DFT results

Q: What does DFT (LDA) give for half-Heusler MgNiSb?
A: The density of states within about 0.2 eV of the Fermi level is 0.453 states/eV per atom and the mean Fermi velocity is 7.072 10⁵ m/s.

Task: estimate the WC result for CaSi2 (Fm-3m, no. 225).
Answer: density of states within about 0.2 eV of the Fermi level 0.425 states/eV per atom and mean Fermi velocity 6.140 10⁵ m/s

Task: estimate the WC result for Ti6BSi2 (P-62m, no. 189) (+0.8% biaxial strain in the (0001) plane).
Answer: density of states within about 0.2 eV of the Fermi level 0.648 states/eV per atom

Task: estimate the DFT-PBE result for Cr3Si-type Nb3Sb (remark: doubtful).
Answer: density of states within about 0.2 eV of the Fermi level 0.471 states/eV per atom

Q: What does DFT-r2SCAN give for 4H-Ag (P63/mmc)?
A: The density of states within about 0.2 eV of the Fermi level is 0.261 states/eV per atom, the mean Fermi velocity is 14.39 10⁵ m/s, the Drude plasma energy (mean over directions) is 9.192 eV, the Drude plasma energy (in the basal plane) is 9.191 eV, the Drude plasma energy (along c) is 9.194 eV and the resistivity times mean free path, ρλ (mean over directions) is 8.553 10⁻¹⁶ Ω m².
Measurements on Ag (Fm-3m) find a plasma energy of 9 eV (approximate, Drude plasma energy), a plasma energy of 9.2 eV (optical constants) and a plasma energy of 9.1 eV (Drude, interband term separate).

Task: estimate the DFT (LDA) result for a sheet of CoI2 (two layers, parallel, I over I).
Answer: density of states within about 0.2 eV of the Fermi level 0.875 states/eV per atom, spin polarisation near the Fermi level 90.91 % and largest spin moment on one atom 0.844 μB

Task: estimate the DFT-PBE result for CsCl-type RuSi (Pm-3m) (remark: doubtful).
Answer: density of states within about 0.2 eV of the Fermi level 0.130 states/eV per atom

Q: What does LAK give for Lu (P63/mmc, no. 194) (at 0.5 GPa)?
A: The density of states within about 0.2 eV of the Fermi level is 1.514 states/eV per atom and the mean Fermi velocity is 3.341 10⁵ m/s.

Q: What does DFT-PBE give for TiGa2 (P6/mmm, no. 191)?
A: The density of states within about 0.2 eV of the Fermi level is 0.856 states/eV per atom, the mean Fermi velocity is 2.768 10⁵ m/s and the largest spin moment on one atom is 0.393 μB.

Task: estimate the DFT-PBEsol result for AuAg2Sb (P3m1, no. 156).
Answer: density of states within about 0.2 eV of the Fermi level 0.326 states/eV per atom, Drude plasma energy (mean over directions) 8.198 eV, Drude plasma energy (in the basal plane) 8.586 eV, Drude plasma energy (along c) 7.360 eV, resistivity times mean free path, ρλ (mean over directions) 9.420 10⁻¹⁶ Ω m² and resistivity times mean free path, ρλ (in the basal plane) 8.508 10⁻¹⁶ Ω m²

Q: What does AM05 give for NiAl (R-3m, no. 166)?
A: The density of states within about 0.2 eV of the Fermi level is 0.396 states/eV per atom and the mean Fermi velocity is 6.373 10⁵ m/s.

Q: What does LDA+SOC give for MoW2 (P-3m1, no. 164) (on the lattice of TiW2)?
A: The density of states within about 0.2 eV of the Fermi level is 0.508 states/eV per atom and the mean Fermi velocity is 7.565 10⁵ m/s.

Q: What does DFT-PBEsol give for AlWRuC (P-6m2, no. 187)?
A: The density of states within about 0.2 eV of the Fermi level is 0.501 states/eV per atom, the shear modulus (Hill average) is 102.6 GPa, the Young's modulus (Hill average) is 271.9 GPa, the elastic constant C11 is 435.8 GPa, the elastic constant C12 is 159.5 GPa and the elastic constant C13 is 166.7 GPa.

Task: estimate the DFT-PBE result for TaMo (Pm-3m, no. 221).
Answer: density of states within about 0.2 eV of the Fermi level 0.581 states/eV per atom, mean Fermi velocity 8.093 10⁵ m/s, Drude plasma energy (mean over directions) 8.180 eV and resistivity times mean free path, ρλ (mean over directions) 6.643 10⁻¹⁶ Ω m²

Task: estimate the r2SCAN+D3(BJ) result for SnGe (F-43m, no. 216) (+1.6% biaxial strain in the (001) plane).
Answer: density of states within about 0.2 eV of the Fermi level 0.014 states/eV per atom, energy relative to the unstrained cell 4.165 meV/atom and mean in-plane stress, positive in tension 1.461 GPa

Task: estimate the DFT-r2SCAN result for LuTiSeO6 (P312, no. 149) (at 4 GPa) (remark: doubtful: the average over energy may be far from the value at the Fermi level itself, and can even change the other way).
Answer: density of states within about 0.2 eV of the Fermi level 0.481 states/eV per atom

Q: What does DFT-r2SCAN give for α-Sn (+1.5% biaxial strain in the (110) plane)?
A: The density of states within about 0.2 eV of the Fermi level is 0.042 states/eV per atom, the energy relative to the unstrained cell is 4.274 meV/atom and the mean in-plane stress, positive in tension is 1.250 GPa.

Task: estimate the SCAN result for CuAl (P2/m, no. 10).
Answer: density of states within about 0.2 eV of the Fermi level 0.312 states/eV per atom

Task: estimate the DFT-PBE result for B1 ScSe (+0.75% uniaxial strain along [110]).
Answer: density of states within about 0.2 eV of the Fermi level 0.643 states/eV per atom, mean Fermi velocity 6.228 10⁵ m/s, Drude plasma energy (mean over directions) 5.802 eV, resistivity times mean free path, ρλ (mean over directions) 9.706 10⁻¹⁶ Ω m², energy relative to the unstrained cell 0.255 meV/atom and uniaxial stress, positive in tension 0.557 GPa

Q: What does DFT-PBE give for BaAlSi (P-6m2)?
A: The density of states within about 0.2 eV of the Fermi level is 0.545 states/eV per atom and the mean Fermi velocity is 4.423 10⁵ m/s.

Q: What does RPBE give for rock-salt ZrN (Fm-3m) (at 2.5 GPa)?
A: The density of states within about 0.2 eV of the Fermi level is 0.335 states/eV per atom and the mean Fermi velocity is 10.22 10⁵ m/s.

Q: What does DFT-r2SCAN give for Pt (Fm-3m, no. 225) (+2.4% biaxial strain in the (001) plane, other dimensions held)?
A: The density of states within about 0.2 eV of the Fermi level is 1.850 states/eV per atom, the mean Fermi velocity is 4.094 10⁵ m/s, the Drude plasma energy (mean over directions) is 8.442 eV, the Drude plasma energy (in the basal plane) is 8.432 eV, the Drude plasma energy (along c) is 8.463 eV and the resistivity times mean free path, ρλ (mean over directions) is 3.788 10⁻¹⁶ Ω m².
In the lab, unstrained Pt (Fm-3m) shows a plasma energy of 6.6 eV (300 K, infrared Drude fit) and a plasma energy of 5.15 eV (Drude fit by eye to infrared optical constants).

Q: What does PBE+SOC give for Cu3Au-type HfRh3?
A: The density of states within about 0.2 eV of the Fermi level is 0.858 states/eV per atom and the mean Fermi velocity is 4.335 10⁵ m/s.

Task: estimate the DFT-PBEsol result for AgCuAl (P3m1, no. 156).
Answer: density of states within about 0.2 eV of the Fermi level 0.299 states/eV per atom, mean Fermi velocity 9.413 10⁵ m/s, shear modulus (Hill average) 39.05 GPa, Young's modulus (Hill average) 105.8 GPa, elastic constant C11 173.3 GPa and elastic constant C12 98.74 GPa